DFT results

With r²SCAN+rVV10, we obtain for C10H18Cl4CuN4 in P-1, #2 a m(Cu) of 0.58 μB.
Calculations on BaSc2(P2O7)2 in P-1, #2 (temp. 600 K) with DFT (r2SCAN) yield a median phonon mean free path for heat conduction of 2.8 nm, a median group velocity vg of the heat carriers of 2.5 km/s and a median lifetime of heat-carrying phonons of 1.3 ps.
With DFT (r2SCAN), we obtain for Sc4RuIr2Sn in R-3m, #166 a bulk modulus B0 of 139 GPa.
Calculations on TlSrSeCl in R3m, #160 with hybrid DFT (HSE06) yield a calculated band gap of 3.17 eV.
With DFT (r2SCAN), we obtain for Ti2SiC in R-3m (partner: Mg(0001)) a r2SCAN work of adhesion to Mg(0001) of 2.78 J m⁻².
With DFT (r2SCAN), we obtain for Ti2WIn in P4/mmm, #123 an electronic density of states N(EF) with SO coupling of 0.62 per eV per atom.
With r²SCAN+U and HSE06, we obtain for CoTi2O5 in C2/c, #15 a static εr of 29.0.
Calculations on KLi2Sb3S6 in C2/m, #12 with hybrid DFT (HSE06) yield a calculated band gap of 1.14 eV.
Calculations on Mg2Cd3S4Se in R3m, #160 ((10-10) in-plane biaxial strain of -0.75%) with hybrid DFT (HSE06) yield a calculated band gap of 2.12 eV.
With hybrid DFT (HSE06), we obtain for ZnNb4S8 in F-43m, #216 a calculated direct gap Eg^dir of 0.53 eV.
With DFT (r2SCAN), we obtain for non-crystalline Fe57B25P18 (remark: a learned potential made the glass) a harmonic specific heat at 100 K of 0.239 J/g·K, a harmonic specific heat at 150 K of 0.352 J/g·K, a harmonic specific heat at 200 K of 0.427 J/g·K, a harmonic specific heat at 250 K of 0.477 J/g·K, a harmonic specific heat at 300 K of 0.511 J/g·K and a harmonic specific heat at 400 K of 0.552 J/g·K.
Calculations on C8H12CdN6O4S2 in P21/c, #14 with r²SCAN+rVV10 yield a stiffness matrix element C44 of 8.1 GPa, a stiffness matrix element C55 of 10.8 GPa, a stiffness matrix element C66 of 4.4 GPa, a stiffness matrix element C15 of -1.3 GPa, a stiffness matrix element C25 of -0.7 GPa and a stiffness matrix element C35 of -5.6 GPa.
With DFT (r2SCAN), we obtain for Mg2ZnWN4 in I-42m, #121 a Zn quadrupolar coupling constant CQ (absolute value) of 9.15 MHz, a highest ν_NQR(Zn) of 2.74 MHz, a main component Vzz of the EFG tensor at W of 5.54 ×10²¹ V/m², a (Vxx − Vyy)/Vzz at the W site of 0.00, a main component Vzz of the EFG tensor at N of 1.99 ×10²¹ V/m² and a (Vxx − Vyy)/Vzz at the N site of 0.02.
Calculations on C3H5Cl3MnN2 in C2/c, #15 with r²SCAN+rVV10 yield a stiffness matrix element C46 of -1.2 GPa.
Calculations on L12 TiPd3 in Pm-3m, #221 with CHGNet 0.3.0 (machine-learned potential) yield a cell volume per atom of 15.2 Å³ per atom. In the lab, it shows a volume of 13.94 Å³/atom (diffraction).
With r²SCAN+rVV10 shifted to the HSE06 gap, we obtain for Ca2MgBi2 in Cmc21 a na(589 nm) of 4.38, a nb(589 nm) of 4.66 and a refractive index along the c axis at 589 nm of 4.16.